Formula, Space group, System, Theory, Remark, Result, measured
Hf4SiC3, P63/mmc, -, PET-OMAD-S (machine-learned potential), without LO-TO splitting, ω_max(Γ) 632 1/cm, -
Zn2Te3O8, C2/c, -, r2SCANh, -, E_f -1.27 eV/atom, "formation enthalpy = -1722 kJ/mol (powder, 298.15 K, acid-solution calorimetry in 5 N HCl)"
potassium plutonium bromide KPuBr4, C2/m, -, HSE06, -, calculated Eg (direct) 3.33 eV, -
Hf2Ni3As3, Pnma, -, r2SCAN, -, cell volume per atom 15.1 Å3/atom, -
magnesium beryllium tin phosphide MgBeSn2P4, I-4, "(110) surface, BeSnP2-terminated, with P beneath, from the bulk band edges", r2SCAN, -, surface electron affinity (EA) 4.29 eV, -
Hg2Zn2OF6, Fd-3m, -, r2SCAN, -, electric field gradient Vzz at Zn 2.37 ×10²¹ V/m²; zinc electric field gradient (EFG) asymmetry parameter 0.00; abs(CQ) for Zn 6.98 MHz; Zn NQR frequency ν_NQR (highest line) 2.09 MHz; electric field gradient Vzz at O 0.00 ×10²¹ V/m²; electric field gradient Vzz at F 4.18 ×10²¹ V/m², -
lanthanum yttrium oxide LaYO3, Imma, "(120) surface, O-terminated, with LaYO beneath, from the bulk band edges", r2SCAN, -, valence band maximum below the vacuum level 4.86 eV, -
aluminum telluride AlTe, R3m, -, r2SCAN+rVV10, -, 11 component of the elastic stiffness tensor in Voigt notation 77.4 GPa; 12 component of the elastic stiffness tensor in Voigt notation 20.5 GPa; 13 component of the elastic stiffness tensor in Voigt notation 8.9 GPa; 33 component of the elastic stiffness tensor in Voigt notation 27.6 GPa; 44 component of the elastic stiffness tensor in Voigt notation 8.6 GPa; 14 component of the elastic stiffness tensor in Voigt notation 2.2 GPa, -
Li2CaGeO4, I-42m, "Ca on Li's site, in the growth that favours it most", r2SCAN with HSE06 band edges, -, ΔHf (EF = E_VBM + Eg/2) 1.17 eV, -
LiLa2RuO6, C2/m, -1.2% biaxial strain in the (001) plane, PBEsol+DMFT, -, highest long-lived on-site d-electron moment in the paramagnetic (PM) phase 2.287 Bohr magnetons; max. instantaneous d moment 2.616 Bohr magnetons, -
intermetallic ZrScFePd, I4/mmm, -, HSE06, doubtful, E_f -0.48 eV/atom, -
Y6Sb5Te, C2/m, -, r2SCAN+rVV10, -, 11 component of the elastic stiffness tensor in Voigt notation 120 GPa; 12 component of the elastic stiffness tensor in Voigt notation 32.7 GPa; 13 component of the elastic stiffness tensor in Voigt notation 47.0 GPa; 22 component of the elastic stiffness tensor in Voigt notation 120 GPa; 23 component of the elastic stiffness tensor in Voigt notation 47.0 GPa; 33 component of the elastic stiffness tensor in Voigt notation 105 GPa, -
intermetallic WMo, -, "film, in (111) orientation,, approx. thickness 7 Å, Nb instead of the outermost W", PBEsol, -, calculated band gap Eg 0.00 eV, -
La6AuAl2, P-62m, -, r2SCAN, -, number of 5d electrons per lanthanum atom in filled states 2.3; occupied La 5d band center relative to the Fermi level -1.21 eV; number of 4f electrons per lanthanum atom in filled states 0.1; occupied La 4f band center relative to the Fermi level -0.86 eV; number of 5d electrons per gold atom in filled states 9.4; occupied Au 5d band center relative to the Fermi level -5.07 eV, -
Mn3SiO4F2, Pnma, T = 600 K, r2SCAN+U, -, a-axis lattice thermal conductivity 1.6 W m-1 K-1; b-axis lattice thermal conductivity 1.9 W m-1 K-1; phonon thermal conductivity parallel to c 2.1 W m-1 K-1, -
intermetallic Ta2Co, I4/mcm, -1% (110) biaxial strain, PBEsol, "doubtful: the average over energy may be far from the value at the Fermi level itself, and can even change the other way", D(E) averaged from about 0.2 eV below to about 0.2 eV above EF 0.813 states/eV per atom, -
V8CN2, C2/m, -, r2SCAN, -, cell volume per atom 11.2 Å3/atom, -
strontium silver platinum oxide Sr2AgPtO6, P21/c, -, r2SCAN, -, electric field gradient Vzz at Ag -1.36 ×10²¹ V/m²; silver electric field gradient (EFG) asymmetry parameter 0.48; electric field gradient Vzz at Sr -4.15 ×10²¹ V/m²; strontium electric field gradient (EFG) asymmetry parameter 0.34; abs(CQ) for Sr 30.6 MHz; Sr NQR frequency ν_NQR (highest line) 5.05 MHz, -
rhodium iridium phosphide RhIrP, F-43m, -, r2SCAN, -, bulk modulus K 275 GPa, -
beryllium indium fluoride BeInF5, C2/c, -, r2SCAN, -, electron band mass 0.67 m0, -
infinite-layer LaNiO2, -, T = 600 K, r2SCAN+U, -, lattice thermal conductivity κL of an individual 100 nm crystallite along the a axis 3.2 W m-1 K-1; b-axis lattice thermal conductivity of a single 100 nm grain 3.2 W m-1 K-1; lattice thermal conductivity along the c axis within a single 100 nm grain 2.6 W m-1 K-1, -
lithium calcium iron nitride LiCa2FeN2, P42/mnm, "temperature: 300, mass of: Li, mass: 100.0", "Boltzmann equation in the hybrid HSE06, with Li's mass set to 100", without scattering by spins, "κL along b at 300 K (BTE, HSE06, one element's mass modified) 5.84 W m-1 K-1; κ_lat,c (300 K, BTE, HSE06, mass substitution on one element) 5.08 W m-1 K-1", -
intermetallic Ta2Os5Ga2(191), Cmcm, -, r2SCAN, -, adsorption energy of the undissociated N2 molecule with the r²SCAN meta-GGA -0.79 eV, -
monoclinic SiAs, C2/m, T = 300 K, r2SCAN+rVV10, -, median group speed of heat-carrying modes in the direction of best heat conduction 2.3 km/s; median lifetime of phonons carrying heat along the best-conducting direction 43 ps, -